Computed values

Task: estimate the DFT (r2SCAN) result for ZrNbCCl (space group #160).
Answer: magnetic moment 0.00 μB/atom

Task: estimate the DFT (r2SCAN) result for ScMgGa₄ (space group #71).
Answer: permittivity at 633 nm (ε1) -4.1 and permittivity at 633 nm (ε2) 35

Task: estimate the DFT (r2SCAN) result for IrPt₂Ag (space group #166).
Answer: nearest neighbours (Ir–Pt) 2.74 Å and nearest neighbours (Ag–Ag) 2.77 Å

Task: estimate the hybrid DFT (HSE06) result for Ag₂Rh₂TiS₆ (space group #12).
Answer: calculated band gap 1.15 eV

Q: What does DFT (r2SCAN) give for BaIrGe₂ (space group #63)?
A: The states at Fermi level with spin-orbit coupling is 0.52 per eV per atom.

Q: What does r²SCAN+SOC give for CoPt8Cu2 (space group C2/m)?
A: The bound on the energy product is 12 kJ/m³ and the spin magnetisation is 0.25 T.

Task: estimate the DFT (r2SCAN) result for La₃Ni₇Au₂ (space group #166).
Answer: unscreened plasma energy of free electrons 2.50 eV, least unscreened plasma energy over polarisations 2.08 eV, lowest plasmon 9.27 eV, plasmonic quality −ε1/ε2 at 633 nm 0.08, sunlight absorbed by an opaque piece 40 % and daylight through a 10 nm film 22 %

Task: estimate the DFT (r2SCAN) result for CuZn₃InS₅ (space group #20).
Answer: formation energy -0.84 eV/atom

Task: estimate the r²SCAN+rVV10 result for KI2 (space group I4/mmm).
Answer: calculated least direct gap with spin-orbit coupling 1.45 eV

Q: What does DFT (r2SCAN) give for alpha-Ga₄GeO₈?
A: The highest polar longitudinal frequency is 812 cm-1.

Q: What does DFT (r2SCAN) give for UAl₂₆B₅₄ (space group #191) (remark: the magnetic order is undecided)?
A: The magnetic moment is 0.02 μB/atom.

Task: estimate the DFT (r2SCAN) result for YMn2GeC (space group Cmcm).
Answer: magnetic moment 0.00 μB/atom

Task: estimate the DFT (r2SCAN) result for K₃WN₃ (space group #63).
Answer: electron mass (along c) 0.22 m_e, electron mass (along a) 2.3 m_e and electron mass (along b) 2.5 m_e

Task: estimate the DFT (PBEsol) result for spinel CdIn₂O₄ ((110) in-plane biaxial strain of -1%) (remark: without LO-TO splitting).
Answer: highest zone-center phonon 590 cm-1

Q: What does DFT (r2SCAN) give for Sc₆Pd₅Zn (space group #65)?
A: The nearest neighbours (Sc–Pd) is 2.83 Å and the nearest neighbours (Sc–Zn) is 2.87 Å.

Task: estimate the r²SCAN+rVV10 result for Zn3TeSe2O4 (space group P21).
Answer: calculated least direct gap 0.76 eV

Task: estimate the DFT (r2SCAN) result for Sr3Ir4Zn4 (space group I-43m).
Answer: mean Bader charge (Sr) 1.37 e, mean Bader charge (Ir) -1.03 e and mean Bader charge (Zn) 0.00 e

Q: What does DFT (r2SCAN) give for PtScTaO₆ (space group #102)?
A: The bulk modulus is 228 GPa.

Q: What does r²SCAN+rVV10 give for Cs₃Ge₂Br₇ (space group #139)?
A: The electron mass (in the ab plane) is 0.16 m_e and the electron mass (along c) is 14 m_e.

Q: What does hybrid DFT (HSE06) give for a germanium-for-indium substitution (site 2 of 2) in In₄GaAlN₆ (space group #146) (substituted fraction x = 1/8) (remark: doubtful: it includes the strain energy of another functional's geometry)?
A: The substitution energy is 0.96 eV.

Task: estimate the PET-MAD-S 1.6 (machine-learned potential) result for WP₂ (space group #12) (-1.5% strain applied along the [100] axis) (remark: without LO-TO splitting).
Answer: highest zone-center phonon 454 cm-1
Measurements on unstrained WP2 (C2/m) find a highest zone-centre phonon of 508 cm⁻¹ (single crystal, Raman scattering).

Q: What does DFT (r2SCAN) give for Zr₃PdIn₄ (space group #123)?
A: The resistivity times mean free path along worst axis is 23.1 ×10⁻¹⁶ Ω m².

Q: What does r²SCAN with HSE06 band edges give for an oxygen-for-arsenic substitution in skutterudite IrAs₃?
A: The unpaired electrons (charge 0) is 1 and the unpaired electrons (charge -1) is 0.00.

Q: What does evGW0 give for 3R-MoS2 (space group R3m)?
A: The calculated band gap is 1.46 eV.